Q: What does r2SCAN give for Ni5Zn2As (I4/mmm)?
A: The n(As 4p) per atom summed over filled states is 3.8 and the mean energy of the filled arsenic 4p states measured from the Fermi level is -5.63 eV.

Q: What does r2SCAN+U give for Ni2Ca2O5 (Pbam)?
A: The DOS at EF is 0.25 per eV per atom.

Q: What does r2SCAN+rVV10 give for MoSeS (P-3m1)?
A: The E_hull is 10 meV/atom, the cohesive energy is 4.79 eV atom⁻¹ and the crystal density is 5.93 g/cm^3.

Q: What does DD-r2SCANH with spin-orbit coupling give for SnZn2ON2 (I-4m2)?
A: The calculated band-gap energy is 1.58 eV.

Q: What does r2SCAN give for VAlCa2O6 (C2/m) (remark: without LO-TO splitting)?
A: The maximum zone-center phonon frequency (no LO-TO splitting) is 840 cm⁻¹.

Q: What does r2SCAN+rVV10 give for Pm-3m HoRh(110) on I4/mcm Ni2B(101)?
A: The work of separation W_sep is 3.76 J/m², the shortest interatomic distance across the interface is 2.43 Å and the contact potential difference is -1.17 eV.

Task: estimate the r2SCAN result for Rh12Y2Sb7 (P-3).
Answer: mean Y Bader volume 15.9 Å³, mean Rh Bader volume 18.4 Å³ and mean Sb Bader volume 18.5 Å³

Task: estimate the SCAN+rVV10 result for RuO2 (P42/mnm).
Answer: mean atomic volume 10.3 A^3/atom
When it is measured, the volume is 10.46 Å³/atom (diffraction).

Task: estimate the PBEsol result for TiHfN2S (I4mm) (+1% biaxial strain parallel to (001), zero out-of-plane strain) (remark: without LO-TO splitting).
Answer: maximum zone-center phonon frequency (no LO-TO splitting) 653 cm⁻¹

Task: estimate the r2SCAN+rVV10 result for the 119Sn Mössbauer spectrum of La8Sn3Sb3 (C2).
Answer: mean isomer shift δ with respect to CaSnO3 or SnO2 1.91 mm/s

Q: What does r2SCAN give for Al16Ni7Mg6 (Fm-3m)?
A: The calculated band-gap energy is 0.00 eV.

Q: What does r2SCAN give for BiCu5Y2 (P-6m2)?
A: The formation energy per atom is -0.22 eV atom⁻¹.

Task: estimate the optB88-vdW result for rock-salt BaS (Fm-3m).
Answer: lattice parameter a 6.392 Å
Measurements on it find a = 6.37 Å (rocksalt, 298 K).

Q: What does r2SCAN+U+rVV10 give for Na2Mn2(C2O4)3·2H2O (P21/c)?
A: The G is 11.6 GPa, the E is 31.0 GPa, the Poisson ratio is 0.34, the crystal density is 2.36 g/cm^3, the bulk modulus (K) is 25.0 GPa and the universal anisotropy factor AU is 2.7.

Q: What does r2SCAN give for N-Nb2O5 (biaxial ε∥ = -2.4%, (001) plane) (remark: doubtful: the cell isn't fully relaxed)?
A: The calculated band-gap energy is 2.35 eV.
Experiment gives unstrained Nb2O5 (phase not stated) a band gap of 3.48 eV.

Q: What does r2SCAN+rVV10 with HSE06 band edges give for rhombohedral RbErO2(10-14) covered by rhombohedral Sb2Te3(0001) (remark: 4f levels left out)?
A: The VBM of Sb2Te3 relative to RbErO2 is 0.777 eV and the CBM of Sb2Te3 relative to RbErO2 is -4.10 eV.